r2SCAN predicts that FeB-type LaSi has a direction-averaged coefficient of linear thermal expansion (CLTE) at room temperature of 9.9 10⁻⁶/K, a mean αL (300–1000 K) of 10.5 10⁻⁶/K, a coefficient of thermal expansion at room temperature in the full quasiharmonic approximation of 10.3 10⁻⁶/K, a thermal expansivity due to electrons of 0.1 10⁻⁶/K, a thermodynamic Gruneisen parameter (300 K) of 1.34 and an isochoric temperature derivative of pressure at room temperature of 2.0 MPa/K. Experimentally, it has a linear thermal expansion coefficient of 8.3 10⁻⁶/K (293 to 793 K). r²SCAN+U predicts that MnWO4 (P2/c) has a direction-averaged coefficient of linear thermal expansion (CLTE) at room temperature of 7.7 10⁻⁶/K, a mean αL (300–1000 K) of 8.8 10⁻⁶/K, a coefficient of thermal expansion at room temperature in the full quasiharmonic approximation of 8.1 10⁻⁶/K, a thermodynamic Gruneisen parameter (300 K) of 1.17, an isochoric temperature derivative of pressure at room temperature of 3.1 MPa/K and a ΔVZP/V_static of 0.60 % of volume. In the lab, MnWO4 (P2/c) shows a linear thermal expansion coefficient of 7.7 10⁻⁶/K. r²SCAN+rVV10 gives Ba4In2Te2S5 (P4/mbm) a direction-averaged coefficient of linear thermal expansion (CLTE) at room temperature of 15.9 10⁻⁶/K, a coefficient of thermal expansion at room temperature in the full quasiharmonic approximation of 17.2 10⁻⁶/K, a thermodynamic Gruneisen parameter (300 K) of 1.36, an isochoric temperature derivative of pressure at room temperature of 1.8 MPa/K, a ΔVZP/V_static of 0.43 % of volume and a V(300 K) of 30.21 A^3/atom. r2SCAN gives CaSnO3 (R-3) a direction-averaged coefficient of linear thermal expansion (CLTE) at room temperature of 6.8 10⁻⁶/K, a mean αL (300–1000 K) of 8.2 10⁻⁶/K, a coefficient of thermal expansion at room temperature in the full quasiharmonic approximation of 7.0 10⁻⁶/K, a thermodynamic Gruneisen parameter (300 K) of 1.11, an isochoric temperature derivative of pressure at room temperature of 2.7 MPa/K and a ΔVZP/V_static of 0.70 % of volume. r²SCAN+rVV10 predicts that 2H-MoTe2 has a direction-averaged coefficient of linear thermal expansion (CLTE) at room temperature of 8.5 10⁻⁶/K, a mean αL (300–1000 K) of 8.7 10⁻⁶/K, a coefficient of thermal expansion at room temperature in the full quasiharmonic approximation of 9.0 10⁻⁶/K, a thermodynamic Gruneisen parameter (300 K) of 0.55, an isochoric temperature derivative of pressure at room temperature of 0.83 MPa/K and a ΔVZP/V_static of 0.23 % of volume. r2SCAN gives L12 ZrIr3 (Pm-3m) a direction-averaged coefficient of linear thermal expansion (CLTE) at room temperature of 6.9 10⁻⁶/K, a mean αL (300–1000 K) of 7.2 10⁻⁶/K, a coefficient of thermal expansion at room temperature in the full quasiharmonic approximation of 7.2 10⁻⁶/K, a thermal expansivity due to electrons of 0.1 10⁻⁶/K, a thermodynamic Gruneisen parameter (300 K) of 2.27 and an isochoric temperature derivative of pressure at room temperature of 5.9 MPa/K. r2SCAN predicts that Ga4As3N (P-43m) has a direction-averaged coefficient of linear thermal expansion (CLTE) at room temperature of 7.2 10⁻⁶/K, a mean αL (300–1000 K) of 8.1 10⁻⁶/K, a coefficient of thermal expansion at room temperature in the full quasiharmonic approximation of 7.5 10⁻⁶/K, a thermodynamic Gruneisen parameter (300 K) of 0.98, an isochoric temperature derivative of pressure at room temperature of 1.9 MPa/K and a ΔVZP/V_static of 0.49 % of volume. r²SCAN+U gives LuNiO3 perovskite (P21/c) a direction-averaged coefficient of linear thermal expansion (CLTE) at room temperature of 8.4 10⁻⁶/K, a mean αL (300–1000 K) of 10.0 10⁻⁶/K, a coefficient of thermal expansion at room temperature in the full quasiharmonic approximation of 8.8 10⁻⁶/K, a thermodynamic Gruneisen parameter (300 K) of 1.57, an isochoric temperature derivative of pressure at room temperature of 4.9 MPa/K and a ΔVZP/V_static of 0.79 % of volume. r2SCAN predicts that GaAl3P4 (P-43m) has a direction-averaged coefficient of linear thermal expansion (CLTE) at room temperature of 4.0 10⁻⁶/K, a mean αL (300–1000 K) of 5.0 10⁻⁶/K, a coefficient of thermal expansion at room temperature in the full quasiharmonic approximation of 4.0 10⁻⁶/K, a thermodynamic Gruneisen parameter (300 K) of 0.63, an isochoric temperature derivative of pressure at room temperature of 1.1 MPa/K and a ΔVZP/V_static of 0.49 % of volume. r²SCAN+rVV10 predicts that orthorhombic SiSe2 has a direction-averaged coefficient of linear thermal expansion (CLTE) at room temperature of 30.0 10⁻⁶/K, a thermodynamic Gruneisen parameter (300 K) of 0.79, an isochoric temperature derivative of pressure at room temperature of 1.0 MPa/K, a ΔVZP/V_static of 0.39 % of volume, a V(300 K) of 28.77 A^3/atom and a ρ(300 K) of 3.58 g/cm³. Measurements on SiSe2 (Ibam) find a volume of 28.28 Å³/atom (diffraction) and a density of 3.65 g/cm³. r2SCAN gives BaGa4O7 (Pmn21) a direction-averaged coefficient of linear thermal expansion (CLTE) at room temperature of 7.1 10⁻⁶/K, a mean αL (300–1000 K) of 8.3 10⁻⁶/K, a coefficient of thermal expansion at room temperature in the full quasiharmonic approximation of 7.3 10⁻⁶/K, a thermodynamic Gruneisen parameter (300 K) of 0.39, an isochoric temperature derivative of pressure at room temperature of 0.84 MPa/K and a ΔVZP/V_static of 0.58 % of volume.